Formula, Symmetry, System, Theory, Remark, Result, measured
orthorhombic Au4In2Pd, Cmmm, -, r2SCAN, -, absorption of a small sphere in water (400 to 700 nm) 19 μm²/μm³; absorption of a small sphere in water (700 to 1350 nm) 3.7 μm²/μm³, -
monoclinic HfO2, -, hafnium-site tantalum adjacent to hafnium-site scandium, HSE06, -, net spin moment (charge +1) 1 μB; net spin moment (charge 0) 0 μB; net spin moment (charge -1) 1 μB; net spin moment (charge -2) 2 μB, -
KTlTe2, I4/mcm, "In substituting for Tl, 1 in 8", r2SCAN, -, substitution energy -0.90 eV, -
hexagonal CaP4Ru6, P-6m2, -, r2SCAN, -, resistivity times mean free path along worst axis 27.5 ×10⁻¹⁶ Ω m², -
rhombohedral Fe7Pt6, R-3m, -, r2SCAN, -, mean Bader charge (Fe) 0.48 e; mean Bader charge (Pt) -0.56 e, -
Co3In in contact with amorphous HfO2, -, -, r2SCAN, a learned potential made the glass, work function of the parted electrode 4.223 eV; unrelaxed work of separation 0.603 J/m², -
orthorhombic AlAsZr2, Amm2, -, r2SCAN, -, nearest neighbours (Al–As) 2.57 Å; nearest neighbours (Zr–Al) 2.73 Å, -
monoclinic PtSnTe6Ti, Cm, -, PBEsol, doubtful: it relaxed to a cell whose proportions differ from the given one's by over 8%, formation energy -0.35 eV per atom, -
orthorhombic Ga2Ir3Mn, Cmmm, -, r2SCAN, -, magnetic moment 0.00 μB per atom, -
2H-MoSe2, P63/mmc, Fe on Mo's site, r²SCAN+rVV10 with HSE06 band edges, "The perfect crystal gains by a distortion that a defect or a carrier set off in another calculation, so it is probably unstable at 0 K, and these numbers are for the undistorted form", zero phonon line (hole capture at charge -1) 0.84 eV; relaxation energy (hole capture at charge -1) 0.03 eV; emission peak if radiative (hole capture at charge -1) 0.82 eV; emission width at 300 K (hole capture at charge -1) 0.09 eV, -
SrMg3SnN4, Cm, -, r2SCAN, -, electron Frohlich coupling 1.05; electron polaron binding 48 meV; electron polaron mass 0.26 m_e; hole Frohlich coupling 3.23; hole polaron binding 157 meV; mean longitudinal polar phonon 45 meV, -
rhombohedral Al2Ni7Y3, R-3m, -, r2SCAN, -, formation energy -0.49 eV per atom, -
wurtzite GaN, P63mc, Ga 2p3/2 core level, HSE06, -, binding energy from the valence band top 1112.39 eV, -
rhombohedral N3TaW2, R32, -, HSE06, doubtful: it includes the strain energy of another functional's geometry, formation energy -0.44 eV per atom, -
monoclinic AgGaSe4Zn2, Pm, -, HSE06 + SOC, -, "undoped Seebeck coefficient (best conducting, 300 K) -215 μV/K; undoped Seebeck coefficient (best conducting, 600 K) -140 μV/K; undoped Seebeck coefficient (best conducting, 900 K) -110 μV/K; undoped Seebeck coefficient (second, 300 K) -800 μV/K; undoped Seebeck coefficient (second, 600 K) -434 μV/K; undoped Seebeck coefficient (second, 900 K) -311 μV/K", -
triclinic C22H12N2O2S, P-1, under 0.5 GPa, r²SCAN+D3(BJ), doubtful: the cell isn't fully relaxed, hole mass (harmonic mean over directions) 5.528 m_e, -
triclinic C12H11Br2NO2, P-1, -, r²SCAN+rVV10, -, elastic constant (C11) 16.7 GPa; elastic constant (C12) 5.9 GPa; elastic constant (C13) 12.5 GPa; elastic constant (C22) 29.4 GPa; elastic constant (C23) 8.1 GPa; elastic constant (C33) 33.4 GPa, -
tetragonal N11Si6Y3, P4bm, -, r2SCAN, -, largest longitudinal e 1.48 C/m²; largest longitudinal d 4.9 pC/N; largest shear d 8.8 pC/N; size of hydrostatic d 5.5 pC/N; largest longitudinal g 43.1 mV m/N; largest thickness coupling k2 6.5 %, -
rhombohedral HgLi4P2, R-3m, -, PBE0, -, computed smallest direct gap 2.829 eV, -
rhombohedral CdGa4P4S, R3m, gallium-on-cadmium antisite, HSE06, -, transition level above valence band (+1/-1) 2.07 eV; transition level below conduction band (+1/-1) 0.29 eV, -
(10-10)-oriented hexagonal AuCa3Ge2Sn3 surface, P-62m, 19.6-Å-thick slab, HSE06, -, density of states within about 0.2 eV of the Fermi level 0.309 states/eV per atom, -
(111)-oriented cubic Pt3Rh surface, Pm-3m, 6.7-Å-thick slab, WC, -, density of states within about 0.2 eV of the Fermi level 2.304 states/eV per atom, -
monoclinic H4O4P2Sr, C2/c, -, r²SCAN+rVV10 and r²SCAN, -, electron Frohlich coupling 4.14; electron polaron binding 219 meV; electron polaron mass 5.5 m_e; hole Frohlich coupling 5.42; hole polaron binding 293 meV; mean longitudinal polar phonon 50 meV, -
wurtzite BP, P63mc, -, a search for surface states (r²SCAN), -, computed semilocal surface band gap 0.47 eV, -
hexagonal Al5C3N, P63mc, nitrogen-site oxygen, r²SCAN with HSE06 band edges, -, transition level above valence band (+1/0) 1.60 eV; transition level below conduction band (+1/0) 0.02 eV, -
(110)-oriented cubic CaCuGaLa surface, F-43m, 12.8-Å-thick slab, HSE06, -, work function 3.09 eV, -
rhombohedral Mo4V, R-3m, -, PBEsol, -, lowest optical phonon at the zone centre (negative if imaginary) 211.8 cm⁻¹, -
interface between Rh(111) and YAlO3(010) (orthorhombic perovskite structure), -, -, r²SCAN+rVV10, -, spacing 1.96 Å, -
h-BN, -, shear strain of +3.6% between the [11-20] and [0001] directions, TASK, -, computed smallest direct gap 6.127 eV, "BN (hexagonal (h-BN), P63/mmc): smallest direct gap = 6.4 eV (film, 300 K, photocurrent spectroscopy)"
tetragonal BPSi2, I-42d, at 600 kelvin, r2SCAN, -, frequency below which heat is carried in 100 nm grains (50%) 174 cm-1; frequency below which heat is carried in 100 nm grains (90%) 348 cm-1, -
Rb5Te2Br2, Cmce, -, r²SCAN+rVV10, -, other spins edge below the valence band top 0.64 eV; other spins edge above the conduction band bottom 1.06 eV, -
Mo2TiTe6, R-3, on the lattice of Hf2TiTe6, rVV10, -, lowest optical phonon at the zone centre (negative if imaginary) -78.92 cm⁻¹, -